Computed values

V on Mg's site in AgMgGaSe3 (Cm) was studied in r2SCAN+rVV10 with HSE06 band edges, where its (0/+) donor level above the valence band equals 0.68 eV and its (0/+) donor level below the conduction band equals 0.61 eV.

Within r2SCAN+D3(BJ)-ATM, tetragonal Cd8SeTe7 (#115) is found to have an electron effective mass of 0.09 mₑ.

triclinic LiSmW2O8 (#2) was studied in r2SCAN, where its electron effective mass equals 6.00 mₑ.

Within HSE06+D3, beta-InSe (at p = 0.5 GPa) is found to have a lowest zone-center optical phonon frequency (negative if imaginary) of 10.50 cm-1.

tetragonal Sr2Ni4Sn3Ge (#115) was studied in r2SCAN, where its real part of the dielectric function at 633 nm equals -6.3 and its imaginary part of the dielectric function at 633 nm equals 9.5.

the junction between InxGa1−xAs (x = 0.5) and InxAl1−xP (x = 0.8125), (001) orientation, at the in-plane lattice constant of GaAs0.6875Sb0.3125 was studied in HSE06 with spin–orbit coupling, where its conduction band discontinuity ΔE_c (positive if higher in In0.8125Al0.1875P) equals 0.503 eV, its valence band discontinuity ΔE_v (positive if higher in In0.5Ga0.5As) equals 0.609 eV, its computed bandgap of In0.5Ga0.5As equals 0.717 eV and its computed bandgap of In0.8125Al0.1875P equals 1.830 eV.

Within r2SCAN, tetragonal AgInZnGeTe4 (#82) is found to have an electron effective mass of 0.29 mₑ.

Within r2SCAN, orthorhombic Li4Sr2PbSn (#25) is found to have a Sn 5p orbital occupancy per atom of 4.4 and a Sn 5p-band center vs. E_F (occupied states) of -1.47 eV.

monoclinic CaHgO2 (#12) was studied in r2SCAN+rVV10, where its formation energy equals -1.96 eV/atom.

Within r2SCAN, La3GaCrS7 (P63) is found to have a La 5d orbital occupancy per atom of 1.7, a La 4f orbital occupancy per atom of 0.2, a La 4f-band center vs. VBM (occupied states) of -3.02 eV, a Ga 4s orbital occupancy per atom of 0.9, a Ga 4s-band center vs. VBM (occupied states) of -9.09 eV and a Ga 4p orbital occupancy per atom of 1.6.

Within r2SCAN+U, monoclinic BiNiF5 (#15) is found to have a cell volume per atom of 15.2 A^3/atom.

Within r2SCAN, hexagonal La3MgAlS7 (#173) is found to have a specific isochoric heat capacity c_v at T = 298 K of 0.392 J/g·K.

Experiment gives Sr (Fm-3m) a shear modulus of 6.08 GPa, a Young's modulus of 16 GPa (fcc), a Poisson's ratio of 0.28 (fcc, polycrystal), a C11 of 14.7 GPa (single crystal, 298 K) and a C12 of 12.04 GPa (from measured phonon spectra). cubic Sr (#225) was studied in optB86b-vdW, where its G_iso equals 7.20 GPa, its polycrystalline Young's modulus E equals 18.1 GPa, its ν (polycrystalline) equals 0.260, its c11 equals 15.3 GPa, its c12 equals 11.2 GPa and its c13 equals 11.2 GPa.

NaLiMnI2Br2 (C2) was studied in PBEsol, where its formation energy equals -1.13 eV/atom.

Experiment gives BP (F-43m) a smallest direct gap of 4.25 eV (film, photo- and electroreflectance). Within GW (G0W0 from r2SCAN), wurtzite BP (P63mc) is found to have a computed direct gap E_g,dir of 3.745 eV.

triclinic C8H10N14O4 (#2) was studied in HSE06, where its computed energy band gap equals 2.89 eV.

amorphous Si59H34C7 (2.000 g/cc) was studied in r2SCAN+rVV10 (remark: a learned potential made the glass; the alloy has partly unmixed), where its harmonic phonon specific heat at 100 K equals 0.353 J/g·K, its harmonic phonon specific heat at 150 K equals 0.536 J/g·K, its harmonic phonon specific heat at 200 K equals 0.681 J/g·K, its harmonic phonon specific heat at 250 K equals 0.789 J/g·K, its harmonic phonon specific heat at room temperature equals 0.871 J/g·K and its harmonic phonon specific heat at 400 K equals 0.983 J/g·K.

Within r2SCAN+rVV10, a neutral Se vacancy (V_Se) in rhombohedral CaSnSe2 (#166) (Se-rich conditions) is found to have a ΔE_f of 3.33 eV.

Within HSE06, tetragonal CoCrN2 (#122) is found to have a computed energy band gap of 0.00 eV.

Within r2SCAN+U, hexagonal CuFeSc2O5 (#194) is found to have a total magnetic moment per atom of 0.00 Bohr magnetons per atom.

Fm-3m HoAs(100) on Fm-3m BaO(100), fit 2 was studied in r2SCAN+rVV10 (remark: this method failed a lab check: work of separation), where its work per unit area to separate the interface into two free surfaces equals 0.663 J m⁻².

MgMnCu4Cd2 (P4/mmm) was studied in vdW-DF2, where its cell volume per atom equals 16.8 A^3/atom.

Cl at the O position (Cl_O) in trigonal CsSb(PO4)2 (#147) (Wyckoff 2d, x = 1/3, y = 2/3, z = 0.15) was studied in HSE06, where its (-/+) transition level above the valence band equals 3.38 eV and its (-/+) transition level below the conduction band equals 1.86 eV.

tetragonal Sc4Ir3Pd (#123) was studied in r2SCAN, where its imaginary part of the interband dielectric function at 3 eV equals 8.0 and its imaginary part of the interband dielectric function at 5 eV equals 17.